Q: What does r2SCAN+rVV10 give for K$_{4}$SbTe$_{7}$ (space group P$\bar{4}$m2, no. 115)?
A: The average volume per atom is 37 A^3/atom.

Task: estimate the SevenNet-0+D3(BJ) (machine-learned potential) result for YScAl2O6 (space group P-3m1).
Answer: average volume per atom 11 A^3/atom

Task: estimate the MEAM (force field) result for aluminum nitride (uniaxial strain ε = +0.75% along [11$\bar{2}$0]).
Answer: average volume per atom 10 A^3/atom
As measured, unstrained AlN (P63mc) has a volume of 10.43 Å³/atom (diffraction).

Task: estimate the DFT-PBE result for LuSbO$_{3}$ (space group R$\bar{3}$, no. 148).
Answer: average volume per atom 21 A^3/atom

Q: What does SevenNet-0 (machine-learned potential) give for B11 ZrAg (space group P4/nmm)?
A: The average volume per atom is 21 A^3/atom.
As measured, it has a volume of 19.85 Å³/atom (diffraction).

Task: estimate the DFT-r2SCAN result for LiMgHgGa (space group F-43m).
Answer: average volume per atom 18 A^3/atom

Task: estimate the DFT-PBE result for strontium monochloride (space group Fm$\bar{3}$m, no. 225).
Answer: average volume per atom 29 A^3/atom

Q: What does r2SCAN+U give for Fe$_{3}$MoO$_{6}$ (space group P$\bar{1}$, no. 2)?
A: The average volume per atom is 11 A^3/atom.

Q: What does DFT-r2SCAN give for GdRh$_{2}$Si (space group Cmcm, no. 63)?
A: The average volume per atom is 18 A^3/atom.

Task: estimate the r2SCAN+rVV10 result for tin monoxide (space group Cmcm, no. 63).
Answer: average volume per atom 21 A^3/atom
Measurements on SnO (P4/nmm) find a volume of 18.13 Å³/atom (296 K, diffraction).

Task: estimate the DFT-PBE result for calcium bromide chloride (space group Pmn2$_{1}$, no. 31).
Answer: average volume per atom 32 A^3/atom

Task: estimate the DFT-PBEsol result for rock salt sodium fluoride (uniaxial strain ε = +2% along [111]).
Answer: average volume per atom 13 A^3/atom
When unstrained NaF (Fm-3m) is measured, the volume is 12.44 Å³/atom (303 K, diffraction).